Simulation summary

Formula & Space group & Functional & Remark & Result & experiment \\
\hline
rock salt chromium nitride & - & HSE06 & - & highest magnetic moment on any atom 2.43 Bohr magnetons; saturation magnetisation μ_0M_s 0.00 T; E(lowest non-FM order) − E(FM) -216 meV per magnetic atom & ordered moment 2.4 μB (for Cr, in the orthorhombic phase below the Néel point, by neutron diffraction) \\
tetragonal SrMnBi₂ & I4/mmm, tetragonal & PBE & - & highest magnetic moment on any atom 3.91 Bohr magnetons; saturation magnetisation μ_0M_s 0.00 T; abs((N_↑ − N_↓)/(N_↑ + N_↓)) at EF 0.0 %; E(lowest non-FM order) − E(FM) -294 meV per magnetic atom & ordered moment 3.75 μB (for Mn, at 10 K, by neutron diffraction, on a single crystal) \\
rhombohedral ZnNi₂TeO₆ & R3, rhombohedral & r2SCAN & - & highest magnetic moment on any atom 1.62 Bohr magnetons; saturation magnetisation μ_0M_s 0.00 T; E(lowest non-FM order) − E(FM) -31 meV per magnetic atom & - \\
tetragonal Li₃Ni₃In₂ & I-42d, tetragonal & r2SCAN & - & highest magnetic moment on any atom 0.34 Bohr magnetons; saturation magnetisation μ_0M_s 0.06 T; abs((N_↑ − N_↓)/(N_↑ + N_↓)) at EF 7 %; E(lowest non-FM order) − E(FM) 5 meV per magnetic atom & - \\
CeNi2Cu2Al & Cmmm & r2SCAN & the magnetic order is undecided & highest magnetic moment on any atom 0.69 Bohr magnetons; saturation magnetisation μ_0M_s 0.00 T; abs((N_↑ − N_↓)/(N_↑ + N_↓)) at EF 0.0 %; E(lowest non-FM order) − E(FM) -4 meV per magnetic atom & - \\
monoclinic Cd₂CrVO₆ & P2₁/c, monoclinic & r2SCAN & - & highest magnetic moment on any atom 2.26 Bohr magnetons; saturation magnetisation μ_0M_s 0.00 T; E(lowest non-FM order) − E(FM) -33 meV per magnetic atom & - \\
monoclinic sodium cobalt silicate & - & r²SCAN+rVV10 & - & highest magnetic moment on any atom 2.42 Bohr magnetons; saturation magnetisation μ_0M_s 0.00 T; E(lowest non-FM order) − E(FM) -1 meV per magnetic atom & Na2CoSiO4 (phase not stated): ordered moment 2.7 μB (for Co, 1.2 K) \\
cubic Hf₂ReMn & Fm-3m, cubic & PBEsol & - & highest magnetic moment on any atom 1.12 Bohr magnetons; saturation magnetisation μ_0M_s 0.00 T; abs((N_↑ − N_↓)/(N_↑ + N_↓)) at EF 0.0 %; E(lowest non-FM order) − E(FM) -6 meV per magnetic atom & - \\
Cs6V2Br5F7 & P4/mmm & r²SCAN+U & the magnetic order is undecided & highest magnetic moment on any atom 1.50 Bohr magnetons; saturation magnetisation μ_0M_s 0.09 T & - \\
monoclinic SrCrTeO₆ & C2, monoclinic & r²SCAN+U & - & highest magnetic moment on any atom 1.68 Bohr magnetons; saturation magnetisation μ_0M_s 0.00 T; E(lowest non-FM order) − E(FM) -2 meV per magnetic atom & - \\
YCoB4 & Pbam & r2SCAN & - & highest magnetic moment on any atom 0.95 Bohr magnetons; saturation magnetisation μ_0M_s 0.00 T; abs((N_↑ − N_↓)/(N_↑ + N_↓)) at EF 0.0 %; E(lowest non-FM order) − E(FM) -24 meV per magnetic atom & - \\
tetragonal LuZr₂Te₂ & I4mm, tetragonal & PBE & - & highest magnetic moment on any atom 0.53 Bohr magnetons; saturation magnetisation μ_0M_s 0.00 T; abs((N_↑ − N_↓)/(N_↑ + N_↓)) at EF 0.0 %; E(lowest non-FM order) − E(FM) -29 meV per magnetic atom & - \\
cubic CePd₆Sb & Fm-3m, cubic & r2SCAN & the magnetic order is undecided & highest magnetic moment on any atom 0.62 Bohr magnetons; saturation magnetisation μ_0M_s 0.05 T & - \\
Na3Mo2Br9 & Cm & r²SCAN+rVV10 & - & highest magnetic moment on any atom 2.21 Bohr magnetons; saturation magnetisation μ_0M_s 0.17 T & - \\
orthorhombic Sr₂Fe₃O₆I & Fmm2, orthorhombic & r2SCAN & - & highest magnetic moment on any atom 3.51 Bohr magnetons; saturation magnetisation μ_0M_s 0.00 T; E(lowest non-FM order) − E(FM) -445 meV per magnetic atom & - \\
KVS2 & Pna21 & r2SCAN & - & highest magnetic moment on any atom 1.72 Bohr magnetons; saturation magnetisation μ_0M_s 0.22 T; abs((N_↑ − N_↓)/(N_↑ + N_↓)) at EF 100 %; E(lowest non-FM order) − E(FM) 31 meV per magnetic atom & - \\